DFT results

At the PET-OMat-S (machine-learned potential) level, CdPd6Pt2Zn3 (I4mm, tetragonal) shows an E_form of -0.36 eV per atom.
At the r²SCAN level, Pt2Rh6W (C2/m, monoclinic) shows an E_form of -0.16 eV per atom.
At the r2SCAN+rVV10 level, Cs2NaCmBr6 (Fm-3m) shows an E_form of -2.05 eV per atom.
At the r²SCAN level, IrO5Sc2 (P2/m, monoclinic) (no spin) shows an E_form of -2.69 eV per atom.
At the r2SCAN+rVV10 level, CrScTe4 (Imma, orthorhombic) shows an E_form of -0.67 eV per atom.
In the lab, PtSc (Pm-3m) shows a formation enthalpy of -209.6 kJ/mol, or -1.086 eV/atom. At the PET-OMat (a learned potential that was trained on PBE), at its own relaxed structure and not DFT's level, B2 PtSc shows an E_form of -1.21 eV per atom.
Experimentally, Li2MoO4 (R-3) has a formation enthalpy of -1520 kJ/mol (298.15 K, National Bureau of Standards evaluation of thermochemical measurements). At the optB88-vdW level, phenacite-type lithium orthomolybdate shows an E_form of -2.39 eV per atom.
At the r²SCAN level, Cd2Mg2SeTe3 (P3m1, trigonal) shows an E_form of -0.87 eV per atom.
At the PBEsol level, CoMn4Pt3 (C2/m, monoclinic) (remark: not the ground state) shows an E_form of 0.04 eV per atom.
At the HSE06 level, HfZrB4 (P6/mmm) (remark: doubtful: it includes the strain energy of another functional's geometry) shows an E_form of -1.10 eV per atom.
At the PET-OMat-S (machine-learned potential) level, Ag2SSiTe2 (Cmc2_1, orthorhombic) shows an E_form of -0.14 eV per atom.
According to HSE06, BaGa2Se4 (Cccm, orthorhombic) has an E_form of -1.26 eV per atom.
According to r²SCAN, Y15C19 (P4/mnc) has an E_form of -0.47 eV per atom.
According to r2SCAN+rVV10, K3Ge(OH)S3·H2O (P-1, triclinic) has an E_form of -1.26 eV per atom.
At the r2SCAN+rVV10 level, As2K2Pd (Cmcm, orthorhombic) shows an E_form of -0.61 eV per atom.
According to r2SCAN+U, Ca2KLiMn2O24P6V4 (P1, triclinic) has an E_form of -2.63 eV per atom.
According to r2SCAN+rVV10, CsLi4RbSb2 (Pmm2, orthorhombic) has an E_form of -0.69 eV per atom.
At the SevenNet-l3i5 (machine-learned potential) level, Co4MoNb5 (P4/mmm, tetragonal) shows an E_form of -0.07 eV per atom.
According to r²SCAN, CaCd3O4 (Cmmm, orthorhombic) has an E_form of -1.75 eV per atom.
According to r²SCAN, O5PbY2 (Pbam, orthorhombic) has an E_form of -2.78 eV per atom.
At the r²SCAN level, FeHf2Nb (Imm2, orthorhombic) shows an E_form of -0.04 eV per atom.
As measured, Au3Pd (alloy, Fm-3m) has a formation enthalpy of -32 kJ/mol (298 K, direct reaction calorimetry). According to PET-OMat-S (machine-learned potential), Au3Pd (Pmm2, orthorhombic) has an E_form of -0.07 eV per atom.
At the SCAN level, LaMgNO (Pmc2_1, orthorhombic) (remark: doubtful: it includes the strain energy of another functional's geometry) shows an E_form of -2.20 eV per atom.
At the r²SCAN level, GaGeLaMg2 (I4mm, tetragonal) shows an E_form of -0.57 eV per atom.